DFT results

crystal; space group; system; lab value; functional; remark; result
SrCa2LaIr; P2/m; Fe substituting for Ir, 1 in 6; -; PBEsol; -; "density of electronic states g(E) within roughly 0.4 eV on either side of the Fermi level 0.838 states/eV per atom; electron spin polarization in an energy window around EF -8.71 %; maximum spin magnetic moment on a single atom 1.500 μB"
Fe2RhAu; P4/mmm; -; -; r2SCAN; -; "imaginary part of the dielectric constant due to interband transitions at 3 eV 17; imaginary part of the dielectric constant due to interband transitions at 5 eV 5.5"
monoclinic SrIn2As2; P2/m, monoclinic; -; -; r2SCAN+rVV10; -; average electron effective mass 0.14 m0
Zn0.375Mg0.625Se0.625Te0.375/ZnSe0.125Te0.875 heterojunction, (001) orientation, at the in-plane lattice constant of ZnTe; -; -; -; HSE06 + SOC; -; "conduction band step from Zn0.375Mg0.625Se0.625Te0.375 to ZnSe0.125Te0.875 0.193 eV; valence band step from ZnSe0.125Te0.875 to Zn0.375Mg0.625Se0.625Te0.375 -0.749 eV; calculated bandgap of Zn0.375Mg0.625Se0.625Te0.375 2.391 eV; calculated bandgap of ZnSe0.125Te0.875 1.835 eV"
orthorhombic MgZn3Te4; Amm2, orthorhombic; Cd_Zn (site 1 of 2), Cd doping level: 16.7%; undoped MgZn3Te4 (alloy, F-43m): band gap = 2.4 eV (UV-vis-NIR transmittance); PBEsol+D3(BJ); -; "calculated largest Eg near the Fermi energy 1.032 eV; calculated occupied-unoccupied gap 1.032 eV"
monoclinic GeSbSe4; Cm, monoclinic; -; -; r2SCAN+rVV10; -; net magnetic moment μ 0.00 Bohr magnetons per atom
DySBr; Pmmn; -; -; r2SCAN+rVV10; 4f levels left out; "bandgap pressure coefficient αP -67.0 meV/GPa; calculated bandgap volume deformation potential αV 1.21 eV; calculated direct-gap volume deformation potential aV 1.21 eV; B 18.1 GPa"
tetragonal V5Ru2Fe; I4/mmm, tetragonal; (100) facet, thickness t = 4.1 Å; -; PBEsol; -; surface energy γ 2.92 J/m²